First-principles data

DFT-r2SCAN predicts that Mg2CuAg (space group P4/mmm) has an electronic DOS at the Fermi energy of 0.28 per eV per atom. HSE06 with spin–orbit coupling gives electrons in Ag2CdGeTe4 (space group I-4) a thermopower S with 1e+18 carriers/cm³ at room temperature of -193 μV/K, a thermopower S with 1e+19 carriers/cm³ at room temperature of -104 μV/K and a thermopower S with 1e+20 carriers/cm³ at room temperature of -68 μV/K. r2SCAN with spin–orbit coupling predicts that electrons in SnRhS (space group P2_1/c) (remark: The undoped crystal's own electrons and holes change the coefficient by 10 μV/K or more up to 10¹⁹ per cm³ at 300 K, up to 10²⁰ at 600 K and up to 10²¹ at 900 K, and the second set's often at heavier doping and lower temperature too. Those values, of which some even have their sign reversed, hang on the gap, and on giving electrons and holes the same relaxation time. r2SCAN usually makes a gap too narrow. HSE06 gives these bands a gap of 0.53 eV) has a thermopower S with 1e+18 carriers/cm³ at 900 K of 135 μV/K, a thermopower S with 1e+19 carriers/cm³ at 900 K of 123 μV/K, a thermopower S with 1e+20 carriers/cm³ at 900 K of -18 μV/K and a thermopower S with 1e+21 carriers/cm³ at 900 K of -188 μV/K. When IrTiGe (Pnma) is measured, the Debye temperature is 399 K (polycrystal, calorimetric, T^3 term of low-temperature specific heat). DFT-r2SCAN gives IrTiGe (space group Pnma) (remark: metallic, and in good metals electrons carry most of the heat) a B/G ratio of 2.51, a v_l of 5.26 km/s, a transverse speed of sound of 2.68 km/s, an average elastic wave velocity v_m of 3.01 km/s, a characteristic Debye temperature Θ of 361 K and an amorphous limit of the lattice thermal conductivity of 0.96 W/mK. DFT-r2SCAN predicts that Zn2CdBe2S5 (space group R3m) (biaxially strained by +3% in the (11-20) plane) has a minimum optical phonon frequency ω_min at the Γ point (imaginary modes negative) of 44.55 cm⁻¹. DFT-r2SCAN predicts that ThNF (space group R-3m) has a magnitude of the N quadrupole coupling constant of 0.091 MHz, a highest ν_NQR(N) of 0.068 MHz, an EFG V_zz (F) of 1.25 ×10²¹ V/m² and a quadrupole asymmetry parameter for fluorine of 0.00. DFT-r2SCAN predicts that Sn2Sc6ON (space group Fm-3m) has a plasma energy of 3.47 eV, an rms electron group velocity at E_F of 3.31 ×10⁵ m/s and a ρ·λ of 14.3 ×10⁻¹⁶ Ω m². r2SCAN+rVV10, with independent particles gives Zn7Al (space group P-6m2) a k_film(365 nm) of 4.56 and a film refractive index at 365 nm of 0.87.